Calculated properties

According to DFT-HSE06, H vacancy in C2H10As2N2O4 (space group C2/c) (site 8f at 0.15 0.19 0.95) has a (−/+) defect level above the top of the valence band of 1.24 eV and a (−/+) defect level below the bottom of the conduction band of 3.53 eV.
According to DFT-HSE06, CuCsO (space group Cmcm) has a high-frequency dielectric constant of 3.38, an index of refraction (n) of 1.84, an optical birefringence of 0.327, a sub-gap reflectivity R of 0.087 and an optical polarizability of 7.97 Å³ per formula unit.
According to DFT-r2SCAN, CaAg2Au8 (space group C2/m) has an electric field gradient V_zz at Ca of 0.27 ×10²¹ V/m², a Ca-site field-gradient asymmetry parameter of 0.04, a magnitude of the Ca quadrupole coupling constant of 0.267 MHz, a highest zero-field quadrupole resonance frequency of the Ca nuclei of 0.057 MHz, an electric field gradient V_zz at Ag of -1.46 ×10²¹ V/m² and an Ag-site field-gradient asymmetry parameter of 0.44.
At the DFT-PBEsol level, MnKRbF6 (space group F-43m) (parallel spin configuration) shows an atomic volume of 16.0 Å³/atom.
According to rVV10, Ti2HfS5Se (space group P3m1) has a formation enthalpy of -1.45 eV/atom.
At the r2SCAN+rVV10 level, trigonal Sb2Te(0001) on orthorhombic AlGaN2(100) [wurtzite (11-20)] shows a closest atomic contact across the interface of 2.37 Å and an interfacial dipole of -0.18 eV.
At the r2SCAN+rVV10 shifted to the HSE06 gap level, C5H8N4O2 (space group Pca2_1) shows a RI at 589 nm (along a) of 1.70, a refractive index for 589 nm light polarised parallel to the b-axis of 1.71 and a refractive index n_c at 589 nm of 1.52.
According to DFT-r2SCAN, Pt4La2LiSi3 (space group P-4m2) has a magnitude of the La quadrupole coupling constant of 35.0 MHz and a highest zero-field quadrupole resonance frequency of the La nuclei of 7.51 MHz.
Experimentally, unstrained SnCaO3 (R-3) has a = 5.487, c = 15.287 Å (diffraction). Experimentally, unstrained SnCaO3 (perovskite type, Pnma) has a density of 5.572 g/cm³ (X-ray cell volume). According to DFT-HSE06, ilmenite-type SnCaO3 (-4.5% (0001) biaxial strain) has an a of 5.253 Å, a c lattice constant of 15.98 Å, a density of 5.393 g/cm^3, an average nearest-neighbor distance of 2.061 Å, a shortest Ca–neighbor distance in the first coordination shell of 2.237 Å and a maximum first-shell Ca–neighbour separation r_max of 2.446 Å.
According to PET-OMat-S (machine-learned potential), Rh3MnSc2 (space group P-3m1) has a G_Hill of 63.91 GPa, an aggregate Young's modulus Y (VRH) of 165.5 GPa, an elastic tensor component C11 of 221.6 GPa, an elastic tensor component C12 of 92.03 GPa, an elastic tensor component C13 of 88.95 GPa and an elastic tensor component C33 of 228.9 GPa.
According to r2SCAN+rVV10, Bi2AuRhBa (space group P2_1/m) has a density of 10.8 g/cm^3.
According to DFT-PBEsol, La2FeRhSi4 (space group Pm) has a DOS within ~0.4 eV of E_F of 0.488 states/eV per atom.
At the DFT-r2SCAN level, NbTa3Ge2C2 (space group P3m1) shows a single-crystal elastic constant C11 of 318 GPa, a single-crystal elastic constant C12 of 158 GPa, a single-crystal elastic constant C13 of 173 GPa, a single-crystal elastic constant C33 of 335 GPa, a single-crystal elastic constant C44 of 189 GPa and a single-crystal elastic constant C14 of 0.3 GPa.
According to r2SCAN+U, FeSm3O6 (space group Cmc2_1) has a first-neighbor distance r(Fe–O) of 1.89 Å and a first-neighbor distance r(Sm–O) of 2.27 Å.
At the DFT-PBEsol level, epsilon-Ag3Sn (space group Pmmn) shows a lowest zone-center optical phonon frequency (negative if imaginary) of 67.09 cm-1.
According to DFT (LDA), As2OS2 (space group C2/m) has an effective mass of electrons of 0.45 m₀.